SrCu3P2 [C2/m] by DFT-r2SCAN → stiffness matrix element C$_{44}$ 48.9 GPa, stiffness matrix element C$_{55}$ 59.9 GPa, stiffness matrix element C$_{66}$ 46.6 GPa, stiffness matrix element C$_{15}$ -14.6 GPa, stiffness matrix element C$_{25}$ 5.5 GPa
monoclinic Ag$_2$SiS$_3$ [P2$_1$/c] by DFT-r2SCAN → electronic band gap at the r2SCAN level without SOC 1.85 eV
rhombohedral MoSe$_2$ (molybdenum(IV) selenide) [R3m] by QSGW with the vertex → bandgap E$_g$ (QSGW + vertex) 1.05 eV, lowest direct QP bandgap (QSGW incl. vertex correction) 1.94 eV; vs observed: MoSe2 (3-layer polytype, R3m): optical gap 1.4 eV (nanostructure, 2 layers, 4 K, photoluminescence); MoSe2 (P63/mmc): smallest direct gap 1.57 eV (300 K, A exciton transition energy, exciton binding not added)
La3MnO6 [Cmc21] by r²SCAN+U → hull distance 84 meV atom⁻¹, density 5.91 g/cm³
monoclinic CaAc$_2$ZrO$_6$ [P2$_1$/c] by DFT-r2SCAN → hull distance 0.0 meV atom⁻¹, cohesive energy 6.83 eV per atom, density 7.40 g/cm³, formation energy with SOC -3.642 eV per atom
triclinic Mn$_5$SnO$_8$ [P1] by r²SCAN+U → magnetization M 0.00 μB per atom
film of tetragonal Mo$_2$N(001) on cubic LaMg$_2$(100) by r²SCAN+rVV10 → work per unit area to separate the interface into two free surfaces 2.68 J/m², minimum interfacial distance 2.06 Å, contact potential 0.14 eV
tetragonal ZrSnO$_4$ [I4$_1$/a], n-type conduction by r²SCAN+SOC → peak relaxation-time-normalized power factor at 300 K 5.5 ×10¹⁰ W/(m K² s), peak relaxation-time-normalized power factor at 600 K 16 ×10¹⁰ W/(m K² s), peak relaxation-time-normalized power factor at 900 K 27 ×10¹⁰ W/(m K² s)
film of cubic ScPtSb(110) on monoclinic LuNbO$_4$(110) by r²SCAN+rVV10 → work per unit area to separate the interface into two free surfaces 1.22 J/m², minimum interfacial distance 2.05 Å, interface dipole barrier 1.81 eV
tetragonal Cu$_2$PtNiAl$_4$ [P4/mmm] by r²SCAN+rVV10 → mean atomic volume 12.9 Å3/atom
monoclinic LaZnIn$_4$ [P2$_1$/m] by DFT-r2SCAN → stiffness matrix element C$_{11}$ 77.3 GPa, stiffness matrix element C$_{12}$ 52.5 GPa, stiffness matrix element C$_{13}$ 40.8 GPa, stiffness matrix element C$_{22}$ 85.1 GPa, stiffness matrix element C$_{23}$ 36.2 GPa, stiffness matrix element C$_{33}$ 88.0 GPa
CrRh2 [I41/amd], (001) surface, 5.6 Å film by PBEsol+DMFT → largest persistent d-electron local moment in the paramagnet 3.669 Bohr magnetons, largest equal-time local magnetic moment of any d shell 3.895 Bohr magnetons
Ti5VSb2 [P-4m2] by DFT-r2SCAN → mean atomic volume 17.3 Å3/atom
C12H28O4P2Se4 [P-1] by r²SCAN+rVV10 shifted to the HSE06 gap → real part of the refractive index at 589 nm with the electric field 49° off the b axis 1.67, refractive index (589 nm, nearly ⊥ bc plane) 1.72, n at 589 nm along the indicatrix axis 41° from the crystallographic c axis 2.14
trigonal YFe$_2$S$_6$ [P$\bar{3}$1m] by HSEsol → maximum spin magnetic moment on a single atom 0.530 Bohr magnetons
monoclinic LiCeO$_2$ [P2$_1$/c] by r²SCAN+U → rms vibrational amplitude of O in the a direction at 298 K 0.084 Å, rms displacement of O along the b axis at 298 K 0.084 Å, rms displacement of O along c at 298 K 0.088 Å